tetragonal Zr$_2$MoIr (space group #123) | r²SCAN | plasma energy ħω_p 5.43 eV | root-mean-square Fermi velocity 5.27 ×10⁵ m/s | product of resistivity and mean free path 9.85 ×10⁻¹⁶ Ω m² | ħω_p,min 5.04 eV | ħω_p (max) 6.16 eV | best-axis ρλ 7.40 ×10⁻¹⁶ Ω m²
tetragonal Pt$_3$In (space group #139), uniaxial strain ε = +1.6% along [110] | r²SCAN | volume 16.4 Å³/atom [observed: unstrained Pt3In (Pm-3m): volume = 15.86 Å³/atom (diffraction)]
tetragonal Ba$_2$Au$_4$Ge$_3$Sb (space group #115) | r²SCAN | Ba 5d partial density of states at the Fermi level per eV per Ba atom 0.44 | Au 5d partial density of states at the Fermi level per eV per Au atom 0.14 | Ge 4s partial density of states at the Fermi level per eV per Ge atom 0.048 | Ge 4p partial density of states at the Fermi level per eV per Ge atom 0.66 | Sb 5s partial density of states at the Fermi level per eV per Sb atom 0.098 | Sb 5p partial density of states at the Fermi level per eV per Sb atom 0.39
orthorhombic YTiO$_3$ | r2SCAN+U | centroid of the Y-projected phonon DOS 174 cm⁻¹ | centroid of the Ti-projected phonon DOS 306 cm⁻¹ | centroid of the O-projected phonon DOS 404 cm⁻¹
cubic boron monoarsenide (space group #216), As vacancy defect (VAs) | HSE06 (remark: v_As(-1) can rearrange into a lower defect; shallow levels aren't counted) | lowest charge at which the defect is stable -1 e
ZrAuIn (space group F-43m) | r²SCAN (remark: signs depend on the cell's orientation) | optical-phonon contribution to the Pockels tensor element r$_{41}$ -0.28 pm/V
orthorhombic LiC(011)/cubic indium arsenide (110) junction | r2SCAN+rVV10 with HSE06 band edges | valence band offset (LiC relative to InAs) -2.50 eV | conduction band offset (LiC relative to InAs) 1.85 eV
Cu3In2GaSe6 (space group C2), Mg on Ga's site, in the growth that favours it most | r2SCAN with HSE06 band edges | energy of defect formation with the Fermi level at the gap centre 0.26 eV
Ca3GaP3 (space group Cmce) | r²SCAN | u$_{rms}$(Ca) along a at 298 K 0.106 Å | rms vibrational amplitude of Ca in the b direction at 298 K 0.109 Å | rms thermal displacement of Ca atoms parallel to c at 298 K 0.099 Å | u$_{rms}$(Ga) along a at 298 K 0.090 Å | rms vibrational amplitude of Ga in the b direction at 298 K 0.089 Å | rms thermal displacement of Ga atoms parallel to c at 298 K 0.093 Å
orthorhombic YMn2O5 (space group No. 55) | r²SCAN | bulk modulus (K) 180 GPa | modulus of rigidity 92.2 GPa | E 236 GPa
monoclinic MoNi$_2$Pt$_2$ (space group #12) | r²SCAN | elastic modulus c$_{11}$ 404 GPa | elastic modulus c$_{12}$ 226 GPa | elastic modulus c$_{13}$ 173 GPa | elastic modulus c$_{22}$ 358 GPa | elastic modulus c$_{23}$ 221 GPa | elastic modulus c$_{33}$ 391 GPa
orthorhombic YRu$_2$RhB$_2$ (space group #65) | r²SCAN | modulus of rigidity 119 GPa | E 304 GPa | Poisson's coefficient ν 0.28 | density 8.81 g/cm³ | bulk modulus (K) 232 GPa | universal anisotropic index 0.09
orthorhombic scandium sesquiselenide (Sc$_2$Se$_3$) (space group #71) | r²SCAN | u$_{rms}$(Sc) along a at 298 K 0.085 Å | rms vibrational amplitude of Sc in the b direction at 298 K 0.092 Å | rms thermal displacement of Sc atoms parallel to c at 298 K 0.099 Å | u$_{rms}$(Se) along a at 298 K 0.084 Å | rms vibrational amplitude of Se in the b direction at 298 K 0.109 Å | rms thermal displacement of Se atoms parallel to c at 298 K 0.095 Å
monoclinic Ni$_4$SiB (space group #11) | r²SCAN | ΔH$_f$ -0.36 eV atom⁻¹
monoclinic Pb3SnTeSSe2 (space group C2/m) | GW (G₀W₀@r2SCAN) | calculated band gap 0.39 eV
Sr2B4SnPbS12 (space group P-1) | SevenNet-l3i5+D3(BJ) (machine-learned potential) | transverse wave speed c$_T$ in a polycrystalline solid 1.905 km s⁻¹ | Θ$_D$ (elastic) 225.7 K
amorphous Si54Ca37B9 oxynitride with 43% N | r2SCAN with HSE06's shift (remark: a learned potential made the glass) | calculated Tauc gap energy E$_T$ 5.157 eV | refractive index at 633 nm 1.803
orthorhombic CdInSbTe (space group #31) | r2SCAN+rVV10 | magnetic moment per atom 0.00 μ_B/atom
orthorhombic CaLuCuSe$_3$ (space group #63) | r²SCAN | convex hull distance ΔE$_{hull}$ 3 meV/atom | cohesive energy per atom 4.67 eV atom⁻¹ | density 6.32 g/cm³
(110) orthorhombic Ni$_2$Mn$_2$Th$_5$N$_9$ surface (space group #71) | r2SCAN+rVV10 | surface energy per unit area 1.82 J/m2
cubic TaMn$_4$Al (space group #216) | r²SCAN | imaginary part of the dielectric constant due to interband transitions at 3 eV 18 | imaginary part of the dielectric constant due to interband transitions at 5 eV 9.4
monoclinic InAlTe$_3$ (space group #9) | r2SCAN+rVV10 | average In Bader charge 0.80 e | average Al Bader charge 1.97 e | average Te Bader charge -0.92 e
trigonal SrPdIrO$_6$ (space group #163) | r²SCAN | compression modulus 103 GPa
monoclinic YRh$_8$P$_2$ (space group #12) | r²SCAN | plasma energy ħω_p 3.45 eV | root-mean-square Fermi velocity 3.22 ×10⁵ m/s | product of resistivity and mean free path 14.7 ×10⁻¹⁶ Ω m² | ħω_p,min 2.45 eV | ħω_p (max) 3.90 eV | best-axis ρλ 11.9 ×10⁻¹⁶ Ω m²